DFT results

r2SCAN meta-GGA predicts that B1 Pd4 Pt2 Y2 (I4/mmm) has an electrons per atom (filled shells, Y 4d) of 1.9, a band centre from the Fermi level (filled shells, Y 4d) of -3.84 eV, an electrons per atom (filled shells, Pd 4d) of 9.3, a band centre from the Fermi level (filled shells, Pd 4d) of -3.76 eV, an electrons per atom (filled shells, Pt 5d) of 8.9 and a band centre from the Fermi level (filled shells, Pt 5d) of -4.04 eV. GGA-PBEsol gives Al1 Fe2 Mo1 N1 (P4/mmm) a net moment of 0.74 μB/atom. r2SCAN meta-GGA gives Ba6 Cu2 Nb5 O21 (P2/m) a volume of 13.8 Å³/atom. r2SCAN meta-GGA gives C6 Mo1 Si5 (P3m1) an energy of formation of -0.15 eV/atom. r²SCAN+U predicts that Ba2 F6 Mn1 (P-3m1) has a largest spin moment within a sphere of 4.24 μB. r2SCAN meta-GGA gives O1 Ti12 Zr6(0001) surface (R-3m) a surface energy of 1.87 J/m2. perturbation theory (r²SCAN) predicts that Ag2 Au1 Ge2 P6 Si3 (I-42m) (temperature: 900, bands: hse06, carriers: holes, doping: 19) has an electronic permittivity, as AMSET was given it of 17.5. r²SCAN+U gives Fe3 In1 O9 Rh2 (R-3c) a density of 6.31 g/cm³ and an energy above competing phases of 28 meV/atom. r²SCAN+rVV10 gives NiPS3 (R-3) a rms displacement along one axis at 298 K (Ni) of 0.099 Å, a rms displacement along one axis at 298 K (P) of 0.086 Å and a rms displacement along one axis at 298 K (S) of 0.095 Å. r2SCAN meta-GGA predicts that Au7 Sc2 Zn12 (P-3) has a field gradient Vzz (Sc) of -2.48 ×10²¹ V/m², a field gradient's asymmetry (Sc) of 0.00, a quadrupole coupling size (Sc) of 13.2 MHz and a highest NQR line (Sc) of 2.83 MHz. r²SCAN+rVV10 with HSE06 band edges predicts that I4/mmm VNi3(101) on I41/a BaWO4(001), fit 3 (remark: this method failed a lab check: a barrier's change between two metals on one substrate) has an electron barrier of 1.47 eV and a hole barrier of 4.75 eV. r2SCAN meta-GGA gives NiRuAs6 (C2/m) a nearest neighbours (Ni–As) of 2.38 Å and a nearest neighbours (Ru–As) of 2.42 Å. r2SCAN meta-GGA gives cubic BaFeO₃ (uniaxial [001] strain of +1.2%) a density of states within about 0.2 eV of the Fermi level of 0.130 states/eV per atom, a spin polarisation near the Fermi level of 72.47 %, a largest spin moment on one atom of 3.458 μB, an energy relative to the unstrained cell of 0.739 meV/atom and a uniaxial stress, positive in tension of 1.894 GPa. r2SCAN meta-GGA gives Am1 Gd1 O6 Ra2 (Fm-3m) an electron density of states mass of 29 m_e, an effective density of conduction states at 300 K of 4e+21 per cm³, a distance to the next conduction band of its spin of 0.00 eV, a hole mass of 5.8 m_e, a hole density of states mass of 7.7 m_e and an effective density of valence states at 300 K of 5.3e+20 per cm³. DD-r²SCANH gives Li substituting for Sc in wolframite-type ScTaO4 (P2/c) (1 in 4) a computed widest gap near the Fermi level of 3.057 eV, a computed gap between filled and empty levels of 2.616 eV and a largest spin moment on one atom of 0.733 μB. HSE06 hybrid DFT gives C₆H₆O₆U (Pnnm) a computed least direct gap of 4.01 eV, a computed band gap with spin-orbit coupling of 3.90 eV and a computed least direct gap with spin-orbit coupling of 3.90 eV. HISS gives Bi1 Ni1 V1 (P6₃/mmc) (remark: not the ground state) a density of states within about 0.4 eV of the Fermi level of 0.302 states/eV per atom, a spin polarisation near the Fermi level of 5.12 % and a largest spin moment on one atom of 2.610 μB. Experiment gives Al4 Bi2 O9 (Pbam) a highest zone-centre phonon of 922 cm⁻¹ (powder, FTIR absorption peak). r2SCAN meta-GGA gives Al4 Bi2 O9 (Pbam) (remark: without LO-TO splitting) a top optical phonon of 927 cm-1. r2SCAN meta-GGA gives VPdAu2 (P21/m) a mean Bader basin volume (V) of 10.8 Å³, a mean Bader basin volume (Pd) of 16.7 Å³ and a mean Bader basin volume (Au) of 18.5 Å³. MACE-MPA-0 (machine-learned potential) predicts that Fe3 Pt2 Rh1 (P3m1) has a lowest optical phonon at the zone centre (negative if imaginary) of 29.96 cm⁻¹. r2SCAN meta-GGA gives In2 Mg1 (Cmcm) a permittivity at 633 nm (ε1) of -41 and a permittivity at 633 nm (ε2) of 14. r²SCAN with spin–orbit coupling gives hole transport in Ag2 Sr1 Te2 (P-3m1) a highest power factor over relaxation time (300 K) of 5.4 ×10¹⁰ W/(m K² s), a highest power factor over relaxation time (600 K) of 16 ×10¹⁰ W/(m K² s) and a highest power factor over relaxation time (900 K) of 30 ×10¹⁰ W/(m K² s). r²SCAN+U gives O12 Pu3 Rb2 Zr1 (R-3) a sizes of spin moments (with spin-orbit coupling, Pu) of 1.80 μB and a net spin moment (with spin-orbit coupling) of 5.74 μB per formula unit. r2SCAN meta-GGA predicts that Fe1 Si2 V5 (P-4m2) has a shear modulus of 128 GPa, a Young's modulus of 315 GPa, a Poisson ratio of 0.23, a density of 6.18 g/cm³, a hydrostatic bulk modulus of 194 GPa and a universal anisotropy index of 0.09.